We ran r2SCAN+U+rVV10 on Rb3MnCl5 (space group I4/mcm) and found that its antiferromagnetic ordering temperature is 1.6 K, its mean-field estimate of the ordering temperature is 2.2 K, its Weiss temperature θ_W is -2.2 K, its spin-wave bandwidth is 0.22 meV and its maximum magnon propagation speed is 0.13 km/s.

We ran r2SCAN+U on MnH2Se2O8 (space group P21/c) and found that its antiferromagnetic ordering temperature is 18 K, its mean-field estimate of the ordering temperature is 29 K, its Weiss temperature θ_W is -36 K, its spin-wave bandwidth is 3.2 meV, its maximum magnon propagation speed is 2.1 km/s and its minimum spin-wave velocity is 0.82 km/s.

In experiments on CaRuO3 (Pnma), the Curie-Weiss temperature is -168.5 K (from a modified Curie–Weiss fit, on a polycrystal). In experiments on CaRuO3 (post-perovskite, Cmcm), the Néel temperature is 270 K. When CaRuO3 (space group R-3) is calculated with r²SCAN, the antiferromagnetic ordering temperature is 240 K, the mean-field estimate of the ordering temperature is 554 K, the Weiss temperature θ_W is -540 K, the spin-wave bandwidth is 173 meV, the maximum magnon propagation speed is 61 km/s and the minimum spin-wave velocity is 7.2 km/s.

We ran r2SCAN+U on BaGaWO5 (space group C2/c) and found that its antiferromagnetic ordering temperature is 33 K, its mean-field estimate of the ordering temperature is 102 K, its Weiss temperature θ_W is 89 K, its spin-wave bandwidth is 103 meV, its maximum magnon propagation speed is 7.3 km/s and its minimum spin-wave velocity is 1.6 km/s.

When K3Mn2Cl7 (space group I4/mmm) is calculated with r2SCAN+U+rVV10, the antiferromagnetic ordering temperature is 73 K, the mean-field estimate of the ordering temperature is 142 K, the Weiss temperature θ_W is -170 K, the spin-wave bandwidth is 14 meV and the maximum magnon propagation speed is 7.3 km/s.

We ran r²SCAN on Mg2ScTi3S8 (space group R-3m) and found that its antiferromagnetic ordering temperature is 93 K and its spin-wave bandwidth is 140 meV.

We ran r²SCAN on YTa2CrC4 (space group Cmcm) and found that its antiferromagnetic ordering temperature is 251 K, its mean-field estimate of the ordering temperature is 359 K, its Weiss temperature θ_W is 92 K, its spin-wave bandwidth is 389 meV and its minimum spin-wave velocity is 45 km/s.

We ran r2SCAN+U on K2CaEuSb2 (space group P-4m2) and found that its antiferromagnetic ordering temperature is 13 K, its mean-field estimate of the ordering temperature is 26 K, its Weiss temperature θ_W is -29 K, its spin-wave bandwidth is 2.0 meV and its maximum magnon propagation speed is 1.1 km/s.

We ran r²SCAN on Fe2AlGe (space group Fm-3m) (remark: The state that began with all its spins parallel has moments of quite other sizes, and lies 15 meV per spin above this order in r2SCAN, which is far less than in the model. So its spins don't follow the model, and none of these values can be relied on) and found that its antiferromagnetic ordering temperature is 370 K, its mean-field estimate of the ordering temperature is 665 K, its Weiss temperature θ_W is -1230 K, its spin-wave bandwidth is 330 meV and its maximum magnon propagation speed is 73 km/s.

When Sr2Cu2FeAlO7 (space group Ima2) is calculated with r²SCAN, the antiferromagnetic ordering temperature is 260 K, the mean-field estimate of the ordering temperature is 680 K, the Weiss temperature θ_W is -661 K, the spin-wave bandwidth is 358 meV, the maximum magnon propagation speed is 46 km/s and the minimum spin-wave velocity is 13 km/s.

We ran r²SCAN on V2Co2Pd (space group P4/mbm) and found that its antiferromagnetic ordering temperature is 94 K, its mean-field estimate of the ordering temperature is 160 K and its minimum spin-wave velocity is 6.3 km/s.

We ran r2SCAN+U on cubic CsVF3 and found that its antiferromagnetic ordering temperature is 72 K, its mean-field estimate of the ordering temperature is 99 K, its Weiss temperature θ_W is -101 K, its spin-wave bandwidth is 17 meV and its maximum magnon propagation speed is 6.4 km/s.

We ran r²SCAN on Ti4Nb3Bi (space group P4/mmm) (remark: The state that began with all its spins parallel has lost its moments, and lies 31 meV per spin above this order in r2SCAN, which is far less than parallel spins do in the model. So its spins don't follow the model, and none of these values can be relied on) and found that its antiferromagnetic ordering temperature is 806 K, its mean-field estimate of the ordering temperature is 975 K, its spin-wave bandwidth is 493 meV and its maximum magnon propagation speed is 130 km/s.

When MnAsO4 (space group Pnma) is calculated with r2SCAN+U (remark: Some of its fitted couplings may be false, so none of these values can be relied on), the antiferromagnetic ordering temperature is 18 K, the mean-field estimate of the ordering temperature is 27 K, the Weiss temperature θ_W is -26 K, the spin-wave bandwidth is 4.7 meV, the maximum magnon propagation speed is 1.7 km/s and the minimum spin-wave velocity is 0.49 km/s.

We ran r2SCAN+rVV10 on CsCrP2SeS6 (space group C2) and found that its antiferromagnetic ordering temperature is 12 K, its mean-field estimate of the ordering temperature is 26 K, its Weiss temperature θ_W is -32 K, its spin-wave bandwidth is 5.1 meV, its maximum magnon propagation speed is 3.6 km/s and its minimum spin-wave velocity is 0.53 km/s.

When SrCoSbO5 (space group C2/c) is calculated with r2SCAN+U, the antiferromagnetic ordering temperature is 46 K, the mean-field estimate of the ordering temperature is 67 K, the Weiss temperature θ_W is -76 K, the spin-wave bandwidth is 9.2 meV, the maximum magnon propagation speed is 6.3 km/s and the minimum spin-wave velocity is 2.3 km/s.